DFT results

| Formula | Space group | measured | Method | Volume per atom [Å3/atom] |
|---|---|---|---|---|
| Ni$_3$SnO$_5$ | P$\bar{1}$ | - | r2SCAN+U+rVV10 | 10 |
| Ga$_2$AlInAs$_3$Sb | Cm | - | vdW-DF2 | 29 |
| NaSrLaF$_6$ | P3 | - | r²SCAN | 14 |
| Ca2MoCu | Pmc21 | - | r²SCAN | 27 |
| CrFeB$_8$ | P2/m | - | r²SCAN | 7 |
| C$_{12}$H$_{16}$Cl$_2$MnN$_2$O$_3$ | P$\bar{1}$ | - | r2SCAN+rVV10 | 10 |
| W3Si4 | I4mm | - | r²SCAN | 14 |
| B2 CuSc | Pm$\bar{3}$m | volume = 17.26 Å³/atom (diffraction) | MACE-MPA-0 (machine-learned potential) | 17 |